{"compound": "lanthanum aluminate", "space_group": "Imma, orthorhombic", "method": "r²SCAN shifted to the HSE06 gap", "refractive index along the a axis at 589 nm": 2.06, "b-axis refractive index at 589 nm": 2.05, "refractive index along the c axis at 589 nm": 2.07, "measured": "LaAlO3 (R-3c): refractive index = 2 (at 1240 nm, spectroscopic ellipsometry), refractive index = 2 (single crystal, at 611 nm)"}
{"compound": "Na2AuSb", "space_group": "Cmcm", "system": "holes", "method": "HSE06 + spin-orbit coupling", "Seebeck coefficient S at T = 600 K and doping concentration 1e+18 cm⁻³ [μV K⁻¹]": 542, "Seebeck coefficient S at T = 600 K and doping concentration 1e+19 cm⁻³ [μV K⁻¹]": 415, "Seebeck coefficient S at T = 600 K and doping concentration 1e+20 cm⁻³ [μV K⁻¹]": 230, "Seebeck coefficient S at T = 600 K and doping concentration 1e+21 cm⁻³ [μV K⁻¹]": 93}
{"compound": "LaNiSb₂", "space_group": "P4/nmm, tetragonal", "system": "(100) surface plane, LaNiSb₂-terminated, with LaNiSb₂ beneath", "method": "DFT-r2SCAN", "outward relaxation of surface La atoms relative to the slab center [Å]": -0.12, "outward relaxation of surface Ni atoms relative to the slab center [Å]": -0.37}
{"compound": "C₉H₁₂N₄O₂S", "space_group": "C2/m, monoclinic", "method": "r²SCAN+rVV10", "V_zz(S) [×10²¹ V/m²]": 20.1, "EFG asymmetry parameter η at the S site": 0.97, "absolute value of eQV_zz/h at the sulfur nucleus [MHz]": 33.7, "highest ν_NQR(S) [MHz]": 19.3}